Simulation summary

crystal & symmetry & method & result & experimental value \\
\hline
FeIr2Ge4 & C2/m & r²SCAN & maximum sphere-projected spin moment 2.30 μ_B & - \\
V3Rh2Pt & P4/mmm & r²SCAN & maximum sphere-projected spin moment 0.80 μ_B & - \\
KNiBr3 & Pnma & r2SCAN+U+rVV10 & maximum sphere-projected spin moment 1.64 μ_B; stabilization energy of the best altermagnetic state over the best competing magnetic state -0.2 meV per magnetic atom & - \\
Ba$_{3}$ZnW$_{2}$O$_{9}$ & C2, no. 5 & r2SCAN+U & maximum sphere-projected spin moment 0.39 μ_B; stabilization energy of the best altermagnetic state over the best competing magnetic state -28 meV per magnetic atom & - \\
tavorite iron fluorosulfate & C2/c, no. 15 & r2SCAN+U & maximum sphere-projected spin moment 4.04 μ_B; stabilization energy of the best altermagnetic state over the best competing magnetic state -1.9 meV per magnetic atom & ordered moment = 4.32 μB (for Fe, at 2 K, by neutron diffraction) \\
Sc5Mo & Cm & r²SCAN & maximum sphere-projected spin moment 0.23 μ_B & - \\
Na$_{3}$FeO$_{3}$ & P2$_{1}$/c, no. 14 & r2SCAN+U & maximum sphere-projected spin moment 3.67 μ_B; stabilization energy of the best altermagnetic state over the best competing magnetic state -1.1 meV per magnetic atom & - \\
LiCm(CN$_{2}$)$_{2}$ & P2$_{1}$/m, no. 11 & r²SCAN & maximum sphere-projected spin moment 6.55 μ_B & - \\
CuS$_{2}$O$_{7}$ & P$\bar{1}$, no. 2 & r2SCAN+U & maximum sphere-projected spin moment 0.78 μ_B & - \\
Ta$_{3}$VS$_{6}$ & P6$_{3}$22, no. 182 & r²SCAN & maximum sphere-projected spin moment 1.84 μ_B; stabilization energy of the best altermagnetic state over the best competing magnetic state -3.2 meV per magnetic atom & - \\
Cu$_{2}$WO$_{5}$ & C2/m, no. 12 & r²SCAN & maximum sphere-projected spin moment 0.64 μ_B; stabilization energy of the best altermagnetic state over the best competing magnetic state -5.9 meV per magnetic atom & - \\
TiMn$_{3}$Pd$_{12}$ & P4/mmm, no. 123 & r²SCAN & maximum sphere-projected spin moment 4.20 μ_B & - \\
Zr$_{2}$CoBi & P2$_{1}$/m, no. 11 & r²SCAN & maximum sphere-projected spin moment 1.19 μ_B & - \\
MgMnV(PO$_{4}$)$_{2}$F$_{2}$ & P$\bar{1}$, no. 2 & r2SCAN+U & maximum sphere-projected spin moment 4.16 μ_B & - \\
TiNiPd$_{6}$ & P4/mmm, no. 123 & r²SCAN & maximum sphere-projected spin moment 1.25 μ_B & - \\
Sc$_{4}$FeRu & P4/mmm, no. 123 & r²SCAN & maximum sphere-projected spin moment 1.86 μ_B & - \\